Formula  Symmetry  System  Theory  Resistivity at 300 K [μΩ cm]  lab value
LuGe  Cmcm  -  DFT-PBEsol  21.7  -
rock-salt YAs  Fm-3m  -  DFT-PBEsol  20.2  -
AlB2-type TaB2  P6/mmm  under uniaxial strain of -2.4% in the [11-20] direction  DFT-PBEsol  9.3  unstrained TaB2 (P6/mmm): resistivity = 32.5 μΩ cm (300 K)
epsilon-TiH2  I4/mmm  -  DFT-PBEsol  23.9  TiH2 (Fm-3m): resistivity = 71 μΩ cm (polycrystal, 298 K, AC impedance at 10 Hz)
Ba3Ge2C6H3  R3m  -  DFT-r2SCAN  17.8  -
Pd3In  P63/mmc  -  DFT-r2SCAN  12.4  -
ZrS  P4/nmm  sheared by +6.75% between the [100] and [001] axes  DFT-PBEsol  36.4  -
Ag  -  pressure: 3 GPa  DFT-r2SCAN  1.6  Ag (cubic, Fm-3m) at ambient pressure: resistivity = 1.59 μΩ cm (293 K)